Simulation summary

compound & symmetry & theory & result & measured \\
\hline
GdNi4Si & Cmmm & r2SCAN meta-GGA & E_above_hull 0.0 meV/atom; cohesive energy 5.11 eV per atom; electronic DOS g(E$_F$) 0.60 per eV per atom; Sommerfeld constant without mass enhancement 8.52 mJ/(mol K²); crystal density 8.66 g cm⁻³ & - \\
orthorhombic intermetallic Sr$_2$IrAuIn$_4$ & Amm2 & r2SCAN meta-GGA & E_above_hull 6 meV/atom; cohesive energy 3.55 eV per atom; electronic DOS g(E$_F$) 0.45 per eV per atom; Sommerfeld constant without mass enhancement 8.48 mJ/(mol K²); crystal density 8.49 g cm⁻³; formation enthalpy with spin-orbit coupling -0.589 eV per atom & - \\
Ca3Au4Zn2 & C2/m & r2SCAN meta-GGA & E_above_hull 2 meV/atom; cohesive energy 3.25 eV per atom; electronic DOS g(E$_F$) 0.47 per eV per atom; Sommerfeld constant without mass enhancement 9.99 mJ/(mol K²); crystal density 8.76 g cm⁻³; formation enthalpy with spin-orbit coupling -0.715 eV per atom & - \\
rock-salt lanthanum monotelluride (LaTe) & - & r2SCAN+rVV10 & E_above_hull 0.0 meV/atom; cohesive energy 5.21 eV per atom; electronic DOS g(E$_F$) 0.69 per eV per atom; Sommerfeld constant without mass enhancement 3.28 mJ/(mol K²); crystal density 6.56 g cm⁻³; formation enthalpy with spin-orbit coupling -1.836 eV per atom & Sommerfeld coefficient = 5.24 mJ/(mol K²) (NaCl type, separated from specific heat at medium temperatures), density = 6.68 g/cm³ (cubic, theoretical density), formation enthalpy = -279.2 kJ/mol (298 K, Knudsen effusion mass spectrometry) \\
orthorhombic intermetallic Sc$_2$FeIrGa$_4$ & Amm2 & r2SCAN meta-GGA & E_above_hull 104 meV/atom; cohesive energy 4.49 eV per atom; electronic DOS g(E$_F$) 0.51 per eV per atom; Sommerfeld constant without mass enhancement 9.68 mJ/(mol K²); crystal density 7.82 g cm⁻³; formation enthalpy with spin-orbit coupling -0.582 eV per atom & - \\
tetragonal yttrium rhodium aluminum germanide Y$_2$Rh$_4$AlGe$_3$ & P$\bar{4}$m2 & r2SCAN meta-GGA & E_above_hull 70 meV/atom; cohesive energy 5.48 eV per atom; electronic DOS g(E$_F$) 0.74 per eV per atom; Sommerfeld constant without mass enhancement 17.5 mJ/(mol K²); crystal density 7.93 g cm⁻³ & - \\
tetragonal intermetallic TiPd$_4$Zn$_5$ & P4/mmm & r2SCAN meta-GGA & E_above_hull 34 meV/atom; cohesive energy 3.35 eV per atom; electronic DOS g(E$_F$) 0.39 per eV per atom; Sommerfeld constant without mass enhancement 9.1 mJ/(mol K²); crystal density 9.33 g cm⁻³ & - \\
tetragonal intermetallic V$_2$Co$_2$Zn & P4/mbm & r2SCAN meta-GGA & E_above_hull 128 meV/atom; cohesive energy 4.08 eV per atom; electronic DOS g(E$_F$) 0.50 per eV per atom; Sommerfeld constant without mass enhancement 5.85 mJ/(mol K²); crystal density 7.73 g cm⁻³ & - \\
hexagonal Ca$_5$(AsO$_4$)$_3$(O$_2$) & P6$_3$/m & r2SCAN meta-GGA & E_above_hull 0.0 meV/atom; cohesive energy 5.04 eV per atom; electronic DOS g(E$_F$) 0.05 per eV per atom; Sommerfeld constant without mass enhancement 2.6 mJ/(mol K²); crystal density 3.73 g cm⁻³ & - \\
orthorhombic calcium europium gold nitride CaEuAuN & Cmcm & r2SCAN meta-GGA & E_above_hull 0.0 meV/atom; cohesive energy 4.11 eV per atom; electronic DOS g(E$_F$) 0.59 per eV per atom; Sommerfeld constant without mass enhancement 5.56 mJ/(mol K²); crystal density 8.22 g cm⁻³; formation enthalpy with spin-orbit coupling -0.988 eV per atom & - \\
orthorhombic intermetallic MgFeCo & Imma & r2SCAN meta-GGA & E_above_hull 192 meV/atom; cohesive energy 3.65 eV per atom; electronic DOS g(E$_F$) 0.54 per eV per atom; Sommerfeld constant without mass enhancement 3.84 mJ/(mol K²); crystal density 5.54 g cm⁻³ & - \\
Y8GaGe5 & I-4 & r2SCAN meta-GGA & E_above_hull 34 meV/atom; cohesive energy 4.87 eV per atom; electronic DOS g(E$_F$) 0.52 per eV per atom; Sommerfeld constant without mass enhancement 17.2 mJ/(mol K²); crystal density 5.46 g cm⁻³ & - \\
orthorhombic intermetallic LaCo$_2$In & Pmma & r2SCAN meta-GGA & E_above_hull 109 meV/atom; cohesive energy 4.17 eV per atom; electronic DOS g(E$_F$) 0.71 per eV per atom; Sommerfeld constant without mass enhancement 6.68 mJ/(mol K²); crystal density 7.65 g cm⁻³ & - \\
Rb2LiNiCl6 & P-3m1 & r2SCAN+U+rVV10 & E_above_hull 44 meV/atom; electronic DOS g(E$_F$) 0.24 per eV per atom; Sommerfeld constant without mass enhancement 5.6 mJ/(mol K²); crystal density 3.15 g cm⁻³ & - \\
tetragonal intermetallic Y$_5$ScAl$_4$ & P4/mmm & r2SCAN meta-GGA & E_above_hull 58 meV/atom; cohesive energy 4.25 eV per atom; electronic DOS g(E$_F$) 0.38 per eV per atom; Sommerfeld constant without mass enhancement 9.0 mJ/(mol K²); crystal density 4.02 g cm⁻³ & - \\
Ti4Nb4Pt & Fmmm & r2SCAN meta-GGA & E_above_hull 91 meV/atom; cohesive energy 5.79 eV per atom; electronic DOS g(E$_F$) 1.00 per eV per atom; Sommerfeld constant without mass enhancement 21.33 mJ/(mol K²); crystal density 8.15 g cm⁻³; formation enthalpy with spin-orbit coupling -0.219 eV per atom & - \\
orthorhombic cobalt iridium germanide CoIrGe & Pnma & r2SCAN meta-GGA & E_above_hull 119 meV/atom; cohesive energy 5.35 eV per atom; electronic DOS g(E$_F$) 0.49 per eV per atom; Sommerfeld constant without mass enhancement 3.45 mJ/(mol K²); crystal density 13.64 g cm⁻³; formation enthalpy with spin-orbit coupling -0.091 eV per atom & - \\
Fe4AlSi3 & P4/mmm & r2SCAN meta-GGA & E_above_hull 1 meV/atom; cohesive energy 4.83 eV per atom; electronic DOS g(E$_F$) 0.26 per eV per atom; Sommerfeld constant without mass enhancement 4.96 mJ/(mol K²); crystal density 6.69 g cm⁻³ & - \\
trigonal Mn$_6$C$_2$N & P$\bar{3}$1m & r2SCAN meta-GGA & E_above_hull 69 meV/atom; cohesive energy 4.53 eV per atom; electronic DOS g(E$_F$) 0.53 per eV per atom; Sommerfeld constant without mass enhancement 11.16 mJ/(mol K²); crystal density 6.64 g cm⁻³ & - \\
orthorhombic LaRu$_2$PN & Cmcm & r2SCAN meta-GGA & E_above_hull 188 meV/atom; cohesive energy 5.83 eV per atom; electronic DOS g(E$_F$) 0.59 per eV per atom; Sommerfeld constant without mass enhancement 6.95 mJ/(mol K²); crystal density 8.43 g cm⁻³ & - \\
BaLa2Te3 & P-3m1 & r2SCAN+rVV10 & E_above_hull 15 meV/atom; cohesive energy 4.95 eV per atom; electronic DOS g(E$_F$) 0.47 per eV per atom; Sommerfeld constant without mass enhancement 6.60 mJ/(mol K²); crystal density 6.07 g cm⁻³; formation enthalpy with spin-orbit coupling -1.912 eV per atom & - \\
tetragonal yttrium niobium ruthenium silicide Y$_2$NbRu$_5$Si$_2$ & P4/mbm & r2SCAN meta-GGA & E_above_hull 0.0 meV/atom; cohesive energy 6.25 eV per atom; electronic DOS g(E$_F$) 0.28 per eV per atom; Sommerfeld constant without mass enhancement 6.7 mJ/(mol K²); crystal density 8.55 g cm⁻³ & - \\
orthorhombic intermetallic CuAu$_5$Al & Cmcm & r2SCAN meta-GGA & E_above_hull 57 meV/atom; cohesive energy 3.63 eV per atom; electronic DOS g(E$_F$) 0.25 per eV per atom; Sommerfeld constant without mass enhancement 4.06 mJ/(mol K²); crystal density 15.09 g cm⁻³; formation enthalpy with spin-orbit coupling -0.127 eV per atom & - \\
tetragonal intermetallic ScFeRh$_2$ & P4/mmm & r2SCAN meta-GGA & E_above_hull 35 meV/atom; cohesive energy 5.51 eV per atom; electronic DOS g(E$_F$) 0.39 per eV per atom; Sommerfeld constant without mass enhancement 3.72 mJ/(mol K²); crystal density 8.61 g cm⁻³ & - \\
monoclinic copper antimony diselenide (CuSbSe2) & Pm & r2SCAN+rVV10 & E_above_hull 90 meV/atom; cohesive energy 3.24 eV per atom; electronic DOS g(E$_F$) 0.03 per eV per atom; Sommerfeld constant without mass enhancement 0.24 mJ/(mol K²); crystal density 5.69 g cm⁻³; formation enthalpy with spin-orbit coupling -0.153 eV per atom & CuSbSe2 (Pnma): formation enthalpy = -98.4 kJ/mol (at 298 K, by electromotive force measurements) \\
SrOs2P2 & I4/mmm & r2SCAN meta-GGA & E_above_hull 0.0 meV/atom; cohesive energy 5.72 eV per atom; electronic DOS g(E$_F$) 0.35 per eV per atom; Sommerfeld constant without mass enhancement 4.10 mJ/(mol K²); crystal density 9.41 g cm⁻³; formation enthalpy with spin-orbit coupling -0.730 eV per atom & - \\
orthorhombic intermetallic YPdGa$_3$ & Pnma & r2SCAN meta-GGA & E_above_hull 48 meV/atom; cohesive energy 4.04 eV per atom; electronic DOS g(E$_F$) 0.36 per eV per atom; Sommerfeld constant without mass enhancement 4.25 mJ/(mol K²); crystal density 7.25 g cm⁻³ & - \\
rhombohedral Y$_8$P$_3$Te$_4$Se & R$\bar{3}$m & r2SCAN+rVV10 & E_above_hull 7 meV/atom; cohesive energy 5.46 eV per atom; electronic DOS g(E$_F$) 0.32 per eV per atom; Sommerfeld constant without mass enhancement 12.0 mJ/(mol K²); crystal density 5.59 g cm⁻³; formation enthalpy with spin-orbit coupling -1.829 eV per atom & - \\
hexagonal intermetallic Y$_{10}$PtIn$_3$ & P6$_3$/mmc & r2SCAN meta-GGA & E_above_hull 8 meV/atom; cohesive energy 4.41 eV per atom; electronic DOS g(E$_F$) 0.64 per eV per atom; Sommerfeld constant without mass enhancement 21.0 mJ/(mol K²); crystal density 5.78 g cm⁻³; formation enthalpy with spin-orbit coupling -0.545 eV per atom & - \\
tetragonal La$_2$Sc$_2$CSb$_2$ & I4/mmm & r2SCAN meta-GGA & E_above_hull 0.0 meV/atom; cohesive energy 5.24 eV per atom; electronic DOS g(E$_F$) 0.63 per eV per atom; Sommerfeld constant without mass enhancement 10.43 mJ/(mol K²); crystal density 5.93 g cm⁻³; formation enthalpy with spin-orbit coupling -1.152 eV per atom & - \\
tetragonal hafnium zirconium indium carbide HfZr$_2$InC & P4/mmm & r2SCAN meta-GGA & E_above_hull 69 meV/atom; cohesive energy 6.16 eV per atom; electronic DOS g(E$_F$) 0.46 per eV per atom; Sommerfeld constant without mass enhancement 5.45 mJ/(mol K²); crystal density 8.63 g cm⁻³; formation enthalpy with spin-orbit coupling -0.615 eV per atom & - \\
monoclinic palladium tin arsenide PdSnAs$_2$ & C2/m & r2SCAN meta-GGA & E_above_hull 62 meV/atom; cohesive energy 3.50 eV per atom; electronic DOS g(E$_F$) 0.29 per eV per atom; Sommerfeld constant without mass enhancement 2.76 mJ/(mol K²); crystal density 7.49 g cm⁻³; formation enthalpy with spin-orbit coupling -0.217 eV per atom & - \\